r2SCANh gives orthorhombic Ga₁₆Sn₇SiO₄₀ (space group Pmm2, orthorhombic) an energy of formation of -2.0 eV/atom. r2SCAN+rVV10 gives monoclinic RbHf₂Br₉ (space group P2/c, monoclinic) a mean phonon frequency (Rb) of 45 cm-1, a mean phonon frequency (Hf) of 121 cm-1 and a mean phonon frequency (Br) of 111 cm-1. r2SCAN predicts that monoclinic K₃Ba₂PaO₆ (space group C2/m, monoclinic) has a field gradient Vzz (Ba) of 17.7 ×10²¹ V/m², a field gradient's asymmetry (Ba) of 0.12, a quadrupole coupling size (Ba) of 101 MHz, a highest NQR line (Ba) of 50.6 MHz, a field gradient Vzz (Pa) of 18.6 ×10²¹ V/m² and a field gradient's asymmetry (Pa) of 0.15. r2SCAN+rVV10 gives ZnSe(110) (F4̄3m) covered by KI(110) (Fm3̄m) a work of separation of 0.268 J/m², a shortest distance across of 2.81 Å and an interface dipole of -1.44 eV. r2SCAN with HSE06 band edges gives an O-site vacancy in fergusonite LaNbO₄ (8f (0.15, 0.29, 0.66)) (remark: further charges may be stable) an emission width at 300 K (hole capture at charge +1) of 0.69 eV. r2SCAN gives tetragonal Ti₂Co₅AlB₂ (space group P4/mbm, tetragonal) a net moment of 0.1 μB/atom. r2SCAN predicts that monoclinic Cs₃Ba₂PuO₆ (space group C2/m, monoclinic) has a computed least direct gap of 1.36 eV and a computed band gap with spin-orbit coupling of 1.33 eV. r2SCAN gives tetragonal LaPtGeO (space group P4/nmm, tetragonal) an electrons per atom (filled shells, Ge 4s) of 1.5, a band centre from the Fermi level (filled shells, Ge 4s) of -8.97 eV, an electrons per atom (filled shells, Ge 4p) of 2.8, a band centre from the Fermi level (filled shells, Ge 4p) of -3.64 eV, an electrons per atom (filled shells, O 2p) of 4.7 and a band centre from the Fermi level (filled shells, O 2p) of -4.24 eV. r2SCAN predicts that orthorhombic MnAlSi (space group Pnma, orthorhombic) (calculated at 600 K) has a frequency below which heat is carried in 100 nm grains (50%) of 179 cm-1 and a frequency below which heat is carried in 100 nm grains (90%) of 336 cm-1. r2SCAN gives tetragonal ZrIn₂Sb (space group P4mm, tetragonal) an interband ε2 (0.5 eV) of 72, an interband ε2 (0.75 eV) of 65, an interband ε2 (1 eV) of 45, an interband ε2 (1.25 eV) of 47, an interband ε2 (1.5 eV) of 40 and an interband ε2 (2 eV) of 28. r2SCAN gives Zr2Rh5GaB2 (space group P4/mbm) a field gradient Vzz (Zr) of -4.44 ×10²¹ V/m², a field gradient's asymmetry (Zr) of 0.50, a quadrupole coupling size (Zr) of 18.9 MHz, a highest NQR line (Zr) of 5.43 MHz, a field gradient Vzz (Ga) of 2.92 ×10²¹ V/m² and a field gradient's asymmetry (Ga) of 0.00. PBEsol gives tetragonal CoCu₄Al₂ (space group I4mm, tetragonal) an energy of formation of 0.0 eV/atom. r2SCAN with HSE06 band edges gives H at an interstitial site in orthorhombic UO₂Cl₂ (space group Pnma, orthorhombic) (in equilibrium with the host's decomposition products) a formation energy with Fermi level at valence band top (charge +1) of -1.46 eV and a formation energy with Fermi level at valence band top (charge 0) of 0.17 eV. r2SCAN gives rhombohedral Ca₃TaNb₃N₈ (space group R3̄m, rhombohedral) an interband ε2 (0.5 eV) of 7.2, an interband ε2 (0.75 eV) of 3.9, an interband ε2 (1 eV) of 4.4, an interband ε2 (1.25 eV) of 0.72, an interband ε2 (1.5 eV) of 0.24 and an interband ε2 (2 eV) of 1.4. r2SCAN shifted to the HSE06 gap gives monoclinic CaCeFeN₃ (space group P2₁/m, monoclinic) a refractive index at 589 nm (at 33° from c) of 2.61, a refractive index at 589 nm (at 24° from b) of 3.09 and a refractive index at 589 nm (at 44° from a) of 3.22. In the lab, Cd0.5Zn0.5S0.5Se0.5 (wurtzite, P63mc) shows a band gap of 2.45 eV (film, 300 K, optical transmission). G0W0 with spin-orbit coupling gives rhombohedral CdZnSeS (space group R3m, rhombohedral) a computed band gap of 1.9 eV.